Calculated properties

C22H14 [P-1]
functional: HSE06+D3
remark: doubtful: two programs disagree under rVV10
b-axis lattice constant: 7.804 Å
experiment: a = 7.597, b = 8.999, c = 11.034 Å (single crystal, 200 K, single-crystal X-ray diffraction, on the paper's own axes)